Table 4. Atomic electron affinity of some elements
Element	EA (eV)
cerium	0.60
vanadium	0.53
krypton	unbound
molybdenum	0.75